Simulation summary

With r2SCAN+rVV10, we obtain for monoclinic molybdic oxide (Cc) a formation energy of -2.06 eV atom⁻¹. As measured, MoO3 (Pnma) has a formation enthalpy of -745.3 kJ/mol (298 K, Kubaschewski thermochemical tables).
With r2SCAN meta-GGA, we obtain for Ba2FeSnO6 (P4/mmm) (remark: the magnetic order is undecided) a magnetization M of 0.00 μB per atom.
Calculations on Hg3S2I2 (I213) with HSE06+D3 yield a calculated electronic band gap of 2.57 eV. In experiments on Hg3S2I2 (Imma), the band gap is 2.25 eV (indirect).
Calculations on Sr2CoO2Br2 (I4/mmm) with r2SCAN meta-GGA yield a crystal density of 5.05 g/cc, a ΔE vs. competing phases of 8 meV per atom and an energy of cohesion of 4.64 eV atom⁻¹.